Values from experiment

By experiment, one obtains for NaO2 (β, pyrite type, Pa-3, 12 atoms per cell) a volume of the unit cell of 165.5 Å³. Measurements on H5C6BrO2 (I41/a, 224 atoms per cell, 293 K, diffraction) yield a volume of the unit cell of 2565 Å³. By experiment, one obtains for SnAs (NaCl type, Fm-3m, Z = 4) a volume of the unit cell of 183.3 Å³. Measurements on BiK3 (Na3As type, P63/mmc, 8 atoms per cell) yield a volume of the unit cell of 361.5 Å³. By experiment, one obtains for Cd (P63/mmc, 2 atoms per cell, 293 K) a volume of the unit cell of 43.16 Å³. Measurements on H2C4N3ClOF6 (P-1, 34 atoms per cell, 296 K, diffraction) yield a volume of the unit cell of 448.7 Å³. By experiment, one obtains for FeSb2 (marcasite, Pnnm, 6 atoms per cell, X-ray diffraction) a volume of the unit cell of 121.6 Å³. Measurements on BaMnAsF (P4/nmm, 8 atoms per cell, powder X-ray diffraction) yield a volume of the unit cell of 175.1 Å³. Measurements on ThOs2 (MgCu2 type, Fd-3m, 24 atoms per cell) yield a volume of the unit cell of 457.4 Å³. Measurements on PbTe (rocksalt, Fm-3m, 8 atoms per cell, single crystal, 200 K, single-crystal x-ray diffraction) yield a volume of the unit cell of 268.3 Å³. Measurements on Hf2Rh (Fd-3m, Z = 32, experimental value quoted from Ivanovic et al.) yield a volume of the unit cell of 1869 Å³. Measurements on VGaFeCo (F-43m, 16 atoms per cell, polycrystal, 295 K, powder XRD) yield a volume of the unit cell of 195.7 Å³. Measurements on Ca5(PO4)3F (fluorapatite, P63/m, 42 atoms per cell, 298 K, X-ray diffraction) yield a volume of the unit cell of 523.2 Å³. By experiment, one obtains for CsVI3 (CsNiCl3 type, P63/mmc, Z = 2) a volume of the unit cell of 384.7 Å³. Measurements on CsCN5 (P21/c, 28 atoms per cell, 293 K, diffraction) yield a volume of the unit cell of 457.8 Å³. Measurements on N2H10CdC6Cl4 (P21/c, Z = 2, 296 K, diffraction) yield a volume of the unit cell of 564.1 Å³.